DFT results

When cubic antiperovskite Ca3NBi is calculated with DFT (PBEsol), the minimum optical phonon frequency ω_min at the Γ point (imaginary modes negative) is 100.4 cm⁻¹, the αV/3 (300 K) is 13.14 ×10⁻⁶ K⁻¹, the Grüneisen parameter at room temperature is 1.399, the CP(T = 300 K) is 116.00 J/(mol K) and the entropy at 298.15 K is 158.95 J/(mol K).
When Pd2CdIn3 [#51] is calculated with a learned potential, quasi-harmonic to first order, at constant pressure, on a structure that the potential relaxed and DFT didn't, the heat capacity at constant pressure at 300 K by a learned potential is 148.8 J/(mol K).
When calcite-type AlBO3 [R-3c] is calculated with DFT (PBEsol), the minimum optical phonon frequency ω_min at the Γ point (imaginary modes negative) is 314.1 cm⁻¹, the αV/3 (300 K) is 5.427 ×10⁻⁶ K⁻¹, the Grüneisen parameter at room temperature is 1.156, the CP(T = 300 K) is 71.35 J/(mol K) and the entropy at 298.15 K is 46.960 J/(mol K).
We ran a learned potential, harmonic, at constant volume, on a structure that the potential relaxed and DFT didn't on CrSO4F [I-4] and found that its harmonic heat capacity at 298 K by a learned potential is 111.3 J/(mol K).
We ran PBEsol with the coupling to phonons on rutile RuO2 and found that its Sommerfeld coefficient is 8.57 mJ/(mol K²). Measurements on it find a Sommerfeld coefficient of 5.13 mJ/(mol K²) (from 1.1 to 10 K, from the heat capacity, on a single crystal).
When NiCuAl [#156] is calculated with DFT (PBEsol), the entropy at 298.15 K is 88.77 J/(mol K).
When HfCu2P2 [#164] is calculated with PET-MAD, by thermodynamic integration, the m.p. (universal ML force field) is 1800 K, the latent heat of fusion (universal MLIP) is 119.0 kJ/mol and the relative volume change upon melting from a universal machine-learning interatomic potential is 3.3 %.
We ran PET-OMAD-S (machine-learned potential) on SiC [#156] and found that its minimum optical phonon frequency ω_min at the Γ point (imaginary modes negative) is 157.8 cm⁻¹, its αV/3 (300 K) is 2.241 ×10⁻⁶ K⁻¹, its basal-plane linear expansion coefficient α⊥ at room temperature is 1.987 ×10⁻⁶ K⁻¹, its αc at room temperature is 2.749 ×10⁻⁶ K⁻¹, its Grüneisen parameter at room temperature is 0.617 and its CP(T = 300 K) is 28.18 J/(mol K). Experimentally, SiC (6H, P63mc) has a linear thermal expansion coefficient of 4.5 10⁻⁶/K (in the basal plane, 300 to 1350 K) and a linear thermal expansion coefficient of 4.7 10⁻⁶/K (along c). Experimentally, SiC (phase not stated) has a Grüneisen parameter of 0.76 (300 K). Experimentally, SiC (α, P63mc) has a linear thermal expansion coefficient of 4.5 10⁻⁶/K (ceramic). Experimentally, SiC (α, wurtzite type, P63mc) has a heat capacity of 27.6 J/(mol K).
When YFe2Ge2 [#139] (double counting: fixed, kelvin: 600) is calculated with PBEsol+DMFT at 600 K with a fixed double counting, paramagnetic, the paramagnetic DMFT band gap is 0.0 eV, the mass renormalisation factor within DMFT is 3.4, the DMFT electronic specific heat coefficient per formula unit is 57.8 mJ/(mol K²), the long-time local moment from DMFT is 1.6 Bohr magnetons and the DMFT instantaneous local magnetic moment is 2.24 Bohr magnetons. Experimentally, YFe2Ge2 (I4/mmm) has a Sommerfeld coefficient of 100 mJ/(mol K²) (roughly). Experimentally, YFe2Ge2 (ThCr2Si2 type, I4/mmm) has a band gap of 0 eV (a metal, no gap).
We ran PBEsol, harmonic, at constant volume on BaHoFe2O5 [#123] and found that its PBEsol harmonic phonon heat capacity CV at 298 K is 190.8 J/(mol K).
When In2S3 [Imm2] (element: In) is calculated with PBEsol, harmonic, the edge ratio ν_high/ν_low of the lowest-frequency vibrational band gap calculated with PBEsol (1 if no gap opens) is 1.64, the phonon zero-point energy (ZPE) with the PBEsol functional is 34.8 meV atom⁻¹, the vibrational entropy at 298 K (PBEsol) is 174.0 J/(mol K), the PBEsol harmonic phonon heat capacity CV at 298 K is 114.5 J/(mol K), the average In vibrational frequency (PBEsol) is 120 cm⁻¹ and the In RMS thermal displacement per Cartesian direction at 298 K from PBEsol is 0.131 Å. In the lab, In2S3 (I41/amd) shows a standard entropy of 164 J/(mol K) (298 K) and a heat capacity of 118 J/(mol K) (298.15 K).
We ran PBEsol, quasi-harmonic to first order, at constant pressure on C40 NbSi2 [P6222] and found that its constant-pressure heat capacity at room temperature calculated with PBEsol is 66.3 J/(mol K). Experimentally, it has a heat capacity of 64.6 J/(mol K) (298.15 K).